Simulation summary

Task: estimate the HSE result for monoclinic AgF9O2W2 in P2/c.
Answer: calculated least direct gap 4.80 eV, calculated band gap with spin-orbit coupling 4.58 eV and calculated least direct gap with spin-orbit coupling 4.62 eV

Q: What does HSE give for diamond (carbon)?
A: The calculated least direct gap is 7.03 eV, the density is 3.58 g/cm³ and the energy above competing phases is 63 meV/atom.
In the lab, C (Fd-3m) shows a smallest direct gap of 7.3 eV (ultraviolet reflectance with Kramers-Kronig analysis) and a density of 3.5 g/cm³ (diamond (bort)).

Task: estimate the GW (G0W0 from r²SCAN) result for RbRuF6 in R-3m.
Answer: calculated least direct gap 5.41 eV, quasiparticle weight at valence top 0.76 and quasiparticle weight at conduction bottom 0.77

Q: What does r²SCAN+rVV10 give for KLu(C2O4)2·4H2O in I41/a?
A: The calculated least direct gap is 3.93 eV.

Q: What does r²SCAN give for AlF3 in P4/mbm?
A: The calculated least direct gap is 9.02 eV.
As measured, AlF3 (R-3c) has a band gap of 11.0 eV (approximate value).

Task: estimate the HSE result for trigonal As2Mg2Zn in P3m1.
Answer: calculated least direct gap 1.32 eV, calculated band gap with spin-orbit coupling 1.02 eV, density 4.35 g/cm³ and energy above competing phases 7 meV/atom

Task: estimate the r²SCAN result for monoclinic F13Tl5Zr2 in C2/m.
Answer: calculated least direct gap 4.62 eV and calculated band gap with spin-orbit coupling 4.37 eV

Task: estimate the HSE result for orthorhombic CuHfS4Sc in Imma.
Answer: calculated least direct gap 0.90 eV, calculated band gap with spin-orbit coupling 0.89 eV and calculated least direct gap with spin-orbit coupling 0.89 eV